Q: What does PET-OMAD-S (machine-learned potential) give for RhPS (P213)?
A: The lowest ω$_{opt}$(Γ) (< 0 if imaginary) is 160.4 cm^-1, the average linear thermal expansion coefficient at 300 K is 6.169 ppm/°C, the Grüneisen parameter at 300 K is 1.305, the constant-pressure heat capacity (Cp) at 300 K is 63.27 J/(mol K) and the entropy (298.15 K) is 60.54 J/(mol K).

Q: What does GGA-PBEsol give for ZrAl2Ga (I4/mmm)?
A: The lowest ω$_{opt}$(Γ) (< 0 if imaginary) is 78.15 cm^-1, the average linear thermal expansion coefficient at 300 K is 10.29 ppm/°C, the CTE perpendicular to c at 300 K is 10.14 ppm/°C, the CTE ∥ c at 300 K is 10.58 ppm/°C, the Grüneisen parameter at 300 K is 1.523 and the constant-pressure heat capacity (Cp) at 300 K is 93.76 J/(mol K).

Q: What does GGA-PBEsol give for MoIr$_2$Al (No. 123)?
A: The lowest ω$_{opt}$(Γ) (< 0 if imaginary) is 114.6 cm^-1, the average linear thermal expansion coefficient at 300 K is 6.891 ppm/°C, the Grüneisen parameter at 300 K is 2.182, the constant-pressure heat capacity (Cp) at 300 K is 93.68 J/(mol K) and the entropy (298.15 K) is 118.88 J/(mol K).

Task: estimate the r²SCAN result for beta-cristobalite SiO$_2$ (No. 122).
Answer: lowest ω$_{opt}$(Γ) (< 0 if imaginary) 140.1 cm^-1, average linear thermal expansion coefficient at 300 K 9.932 ppm/°C, CTE perpendicular to c at 300 K 15.78 ppm/°C, CTE ∥ c at 300 K -1.773 ppm/°C, Grüneisen parameter at 300 K 0.417 and constant-pressure heat capacity (Cp) at 300 K 44.31 J/(mol K)
In the lab, SiO2 (P3221) shows a linear thermal expansion coefficient of 7.5 10⁻⁶/K (along c, 298.15 K, fit to critically evaluated published measurements). In the lab, SiO2 (amorphous, silica glass) shows a linear thermal expansion coefficient of 0.55 10⁻⁶/K. In the lab, SiO2 (quartz α) shows a heat capacity of 44.43 J/(mol K). In the lab, SiO2 (quartz, P3121) shows a linear thermal expansion coefficient of 13.3 10⁻⁶/K (in the basal plane, 273 to 373 K) and a Grüneisen parameter of 0.667 (thermal Grüneisen parameter).

Task: estimate the PET-OMAD-S (machine-learned potential) result for NaCaP (No. 189).
Answer: lowest ω$_{opt}$(Γ) (< 0 if imaginary) 129.4 cm^-1, average linear thermal expansion coefficient at 300 K 21.68 ppm/°C, CTE perpendicular to c at 300 K 24.76 ppm/°C, CTE ∥ c at 300 K 15.53 ppm/°C, Grüneisen parameter at 300 K 1.611 and constant-pressure heat capacity (Cp) at 300 K 72.15 J/(mol K)

Task: estimate the GGA-PBEsol result for IrPt$_3$ (No. 123).
Answer: lowest ω$_{opt}$(Γ) (< 0 if imaginary) 81.71 cm^-1, average linear thermal expansion coefficient at 300 K 7.723 ppm/°C, Grüneisen parameter at 300 K 2.547, constant-pressure heat capacity (Cp) at 300 K 102.44 J/(mol K) and entropy (298.15 K) 158.72 J/(mol K)

Task: estimate the GGA-PBEsol result for Ba$_2$SrO$_3$ (No. 71).
Answer: lowest ω$_{opt}$(Γ) (< 0 if imaginary) 72.20 cm^-1, ⟨ε$_∞$⟩ 4.188, average linear thermal expansion coefficient at 300 K 14.52 ppm/°C, Grüneisen parameter at 300 K 1.781, constant-pressure heat capacity (Cp) at 300 K 142.62 J/(mol K) and entropy (298.15 K) 203.16 J/(mol K)

Task: estimate the r²SCAN result for Sr$_2$STe (No. 166).
Answer: lowest ω$_{opt}$(Γ) (< 0 if imaginary) 97.31 cm^-1, average linear thermal expansion coefficient at 300 K 14.42 ppm/°C, CTE perpendicular to c at 300 K 15.18 ppm/°C, CTE ∥ c at 300 K 12.90 ppm/°C, Grüneisen parameter at 300 K 1.474 and constant-pressure heat capacity (Cp) at 300 K 98.36 J/(mol K)